Calculated properties

formula  symmetry  case  method  result  observed
V₇Pt  I4/mmm, tetragonal  -  GGA-PBEsol  single-crystal elastic constant C33 368.1 GPa; single-crystal elastic constant C44 73.86 GPa; polycrystalline Poisson's ratio ν (Hill average) 0.329; aggregate compressional wave velocity VP 6.186 km s⁻¹; isotropic aggregate VS 3.123 km s⁻¹; Debye temperature ΘD from the average sound velocity 442.6 K  -
Hf2Zr2N3  I4/mmm  -  GGA-PBEsol  single-crystal elastic constant C33 413.0 GPa; single-crystal elastic constant C44 127.3 GPa; polycrystalline Poisson's ratio ν (Hill average) 0.294; aggregate compressional wave velocity VP 6.013 km s⁻¹; isotropic aggregate VS 3.250 km s⁻¹; Debye temperature ΘD from the average sound velocity 455.9 K  -
HfNi₄Al₃  P4/mmm, tetragonal  -  GGA-PBEsol  single-crystal elastic constant C33 221.0 GPa; single-crystal elastic constant C44 98.37 GPa; polycrystalline Poisson's ratio ν (Hill average) 0.322; aggregate compressional wave velocity VP 5.715 km s⁻¹; isotropic aggregate VS 2.927 km s⁻¹; Debye temperature ΘD from the average sound velocity 417.5 K  -
brucite (Mg(OH)₂)  -  -  r²SCAN  single-crystal elastic constant C33 67.4 GPa; single-crystal elastic constant C44 28.0 GPa; single-crystal elastic constant C66 62.8 GPa  C33 = 46.3 GPa (brucite, trigonal, single crystal, 300 K, Brillouin scattering), C44 = 21.7 GPa (brucite, trigonal, single crystal, 300 K, Brillouin scattering)
AlAsO₄  I-4, tetragonal  at the lattice parameters of AlPO₄  r²SCAN  single-crystal elastic constant C33 51.60 GPa; single-crystal elastic constant C44 16.67 GPa; polycrystalline Poisson's ratio ν (Hill average) 0.247; aggregate compressional wave velocity VP 4.266 km s⁻¹; isotropic aggregate VS 2.473 km s⁻¹; Debye temperature ΘD from the average sound velocity 328.2 K  -
ilmenite-type CaPbO₃  R-3, rhombohedral  -  GGA-PBEsol  single-crystal elastic constant C33 141.3 GPa; single-crystal elastic constant C44 46.67 GPa; polycrystalline Poisson's ratio ν (Hill average) 0.321; aggregate compressional wave velocity VP 5.050 km s⁻¹; isotropic aggregate VS 2.595 km s⁻¹; Debye temperature ΘD from the average sound velocity 355.9 K  -
RbKNaAs  P6₃mc, hexagonal  -  LDA  single-crystal elastic constant C33 28.40 GPa; single-crystal elastic constant C44 9.77 GPa; polycrystalline Poisson's ratio ν (Hill average) 0.253; aggregate compressional wave velocity VP 3.355 km s⁻¹; isotropic aggregate VS 1.929 km s⁻¹; Debye temperature ΘD from the average sound velocity 202.5 K  -
HfTi₂MoN₄  P-3m1, trigonal  -  GGA-PBEsol  single-crystal elastic constant C33 625.3 GPa; single-crystal elastic constant C44 178.1 GPa; polycrystalline Poisson's ratio ν (Hill average) 0.250; aggregate compressional wave velocity VP 7.789 km s⁻¹; isotropic aggregate VS 4.500 km s⁻¹; Debye temperature ΘD from the average sound velocity 686.0 K  -
CoIr₂Zn  P4mm, tetragonal  -  GGA-PBEsol  single-crystal elastic constant C33 273.8 GPa; single-crystal elastic constant C44 151.5 GPa; polycrystalline Poisson's ratio ν (Hill average) 0.279; aggregate compressional wave velocity VP 5.005 km s⁻¹; isotropic aggregate VS 2.772 km s⁻¹; Debye temperature ΘD from the average sound velocity 391.9 K  -
LiAgGa₂S₄  I-42m, tetragonal  -  GGA-PBEsol  single-crystal elastic constant C33 82.05 GPa; single-crystal elastic constant C44 26.06 GPa; maximum phonon frequency at Γ (simulation cell) 405.6 cm^-1; polycrystalline Poisson's ratio ν (Hill average) 0.329; aggregate compressional wave velocity VP 4.780 km s⁻¹; isotropic aggregate VS 2.412 km s⁻¹  -
W₃Si₄  I4/mmm, tetragonal  -  GGA-PBEsol  single-crystal elastic constant C33 501.0 GPa; single-crystal elastic constant C44 223.1 GPa; polycrystalline Poisson's ratio ν (Hill average) 0.193; aggregate compressional wave velocity VP 6.576 km s⁻¹; isotropic aggregate VS 4.055 km s⁻¹; Debye temperature ΘD from the average sound velocity 557.0 K  -
Sr₃Sc₂O₅Te  P4/mmm, tetragonal  -  N12  single-crystal elastic constant C33 99.92 GPa; single-crystal elastic constant C44 31.34 GPa; polycrystalline Poisson's ratio ν (Hill average) 0.284; aggregate compressional wave velocity VP 5.327 km s⁻¹; isotropic aggregate VS 2.927 km s⁻¹; Debye temperature ΘD from the average sound velocity 378.4 K  -
PtSO₄  I-4, tetragonal  -  GGA-PBEsol  single-crystal elastic constant C33 65.52 GPa; single-crystal elastic constant C44 24.06 GPa; polycrystalline Poisson's ratio ν (Hill average) 0.214; aggregate compressional wave velocity VP 4.351 km s⁻¹; isotropic aggregate VS 2.623 km s⁻¹; Debye temperature ΘD from the average sound velocity 375.5 K  -
CuInTe₂  I-42d, tetragonal  -  PBE+D3  single-crystal elastic constant C33 64.8 GPa; single-crystal elastic constant C44 27.3 GPa; single-crystal elastic constant C66 27.8 GPa  -
Ti₃S₂Se₄  P3m1, trigonal  -  rVV10  single-crystal elastic constant C33 44.01 GPa; single-crystal elastic constant C44 12.25 GPa; polycrystalline Poisson's ratio ν (Hill average) 0.247  -
Na₂H₄InO₄Cl  P4/nmm, tetragonal  -  GGA-PBEsol  single-crystal elastic constant C33 38.54 GPa; single-crystal elastic constant C44 19.40 GPa; polycrystalline Poisson's ratio ν (Hill average) 0.318; aggregate compressional wave velocity VP 4.131 km s⁻¹; isotropic aggregate VS 2.134 km s⁻¹; Debye temperature ΘD from the average sound velocity 301.5 K  -
HfZr5Se6  P-62m  -  HSE  single-crystal elastic constant C33 196.3 GPa; single-crystal elastic constant C44 68.90 GPa; polycrystalline Poisson's ratio ν (Hill average) 0.318; aggregate compressional wave velocity VP 4.943 km s⁻¹; isotropic aggregate VS 2.555 km s⁻¹; Debye temperature ΘD from the average sound velocity 302.8 K  -
α-BiB3O6  C2  -  revPBE+D3  single-crystal elastic constant C33 125 GPa; single-crystal elastic constant C44 19.9 GPa; single-crystal elastic constant C66 72.2 GPa  -
MgZrCu  P4/nmm  -  HSE  single-crystal elastic constant C33 101.9 GPa; single-crystal elastic constant C44 60.15 GPa; polycrystalline Poisson's ratio ν (Hill average) 0.216; aggregate compressional wave velocity VP 5.038 km s⁻¹; isotropic aggregate VS 3.033 km s⁻¹; Debye temperature ΘD from the average sound velocity 374.5 K  -
YPdHgGe₂  I-4m2, tetragonal  -  GGA-PBEsol  single-crystal elastic constant C33 148.4 GPa; single-crystal elastic constant C44 37.34 GPa; polycrystalline Poisson's ratio ν (Hill average) 0.355; aggregate compressional wave velocity VP 3.943 km s⁻¹; isotropic aggregate VS 1.868 km s⁻¹; Debye temperature ΘD from the average sound velocity 233.4 K  -
V₂WB₆  R-3m, rhombohedral  -  HSE  single-crystal elastic constant C33 562.5 GPa; single-crystal elastic constant C44 214.6 GPa; polycrystalline Poisson's ratio ν (Hill average) 0.208; aggregate compressional wave velocity VP 8.931 km s⁻¹; isotropic aggregate VS 5.421 km s⁻¹; Debye temperature ΘD from the average sound velocity 891.6 K  -
δ-MoN  P63mc  -  optB86b-vdW  single-crystal elastic constant C33 752 GPa; single-crystal elastic constant C44 268 GPa; single-crystal elastic constant C66 178 GPa  -
Sc4Sb2PSe  P4/mmm  -  HISS  single-crystal elastic constant C33 190.9 GPa; single-crystal elastic constant C44 44.01 GPa; polycrystalline Poisson's ratio ν (Hill average) 0.230; aggregate compressional wave velocity VP 5.683 km s⁻¹; isotropic aggregate VS 3.364 km s⁻¹; Debye temperature ΘD from the average sound velocity 393.7 K  -
stibnite Sb2S3  Pnma  -  MS2  single-crystal elastic constant C33 42.1 GPa; single-crystal elastic constant C44 29.9 GPa; single-crystal elastic constant C66 8.4 GPa  -
hcp Ho  -  -  vdW-DF3-opt2  single-crystal elastic constant C33 91.7 GPa; single-crystal elastic constant C44 26.9 GPa; single-crystal elastic constant C66 27.0 GPa  C33 = 81.1 GPa (hcp, 300 K), C44 = 25.9 GPa (295 K, measured values compiled by Hearmon)
Li₅CuO₂Te  P4/mmm, tetragonal  -  GGA-PBEsol  single-crystal elastic constant C33 78.24 GPa; single-crystal elastic constant C44 15.31 GPa; polycrystalline Poisson's ratio ν (Hill average) 0.304; aggregate compressional wave velocity VP 4.821 km s⁻¹; isotropic aggregate VS 2.559 km s⁻¹; Debye temperature ΘD from the average sound velocity 350.8 K  -
ScInPo₂  P-3m1, trigonal  -  r²SCAN  single-crystal elastic constant C33 57.62 GPa; single-crystal elastic constant C44 19.51 GPa; polycrystalline Poisson's ratio ν (Hill average) 0.276; aggregate compressional wave velocity VP 2.788 km s⁻¹; isotropic aggregate VS 1.550 km s⁻¹; Debye temperature ΘD from the average sound velocity 159.1 K  -
spherocobaltite (CoCO₃)  -  -  rev-vdW-DF2  single-crystal elastic constant C33 154 GPa; single-crystal elastic constant C44 50.7 GPa; single-crystal elastic constant C66 65.6 GPa  -
Hf₄CuN₂S  P-6m2, hexagonal  -  GGA-PBEsol  single-crystal elastic constant C33 295.4 GPa; single-crystal elastic constant C44 105.2 GPa; polycrystalline Poisson's ratio ν (Hill average) 0.274; aggregate compressional wave velocity VP 5.100 km s⁻¹; isotropic aggregate VS 2.847 km s⁻¹; Debye temperature ΘD from the average sound velocity 389.1 K  -
ZrVSb  I4/mmm, tetragonal  -  GGA-PBEsol  single-crystal elastic constant C33 236.1 GPa; single-crystal elastic constant C44 40.93 GPa; polycrystalline Poisson's ratio ν (Hill average) 0.337; aggregate compressional wave velocity VP 5.164 km s⁻¹; isotropic aggregate VS 2.562 km s⁻¹; Debye temperature ΘD from the average sound velocity 321.0 K  -
TiNbAl  P6₃/mmc, hexagonal  -  GGA-PBEsol  single-crystal elastic constant C33 317.1 GPa; single-crystal elastic constant C44 67.04 GPa; polycrystalline Poisson's ratio ν (Hill average) 0.267; aggregate compressional wave velocity VP 6.707 km s⁻¹; isotropic aggregate VS 3.781 km s⁻¹; Debye temperature ΘD from the average sound velocity 493.8 K  -
V₂WNb₂  R-3m, rhombohedral  at the lattice parameters of V₂WMn₂  GGA-PBEsol  single-crystal elastic constant C33 543.8 GPa; single-crystal elastic constant C44 105.4 GPa; polycrystalline Poisson's ratio ν (Hill average) 0.414; aggregate compressional wave velocity VP 6.584 km s⁻¹; isotropic aggregate VS 2.523 km s⁻¹; Debye temperature ΘD from the average sound velocity 368.4 K  -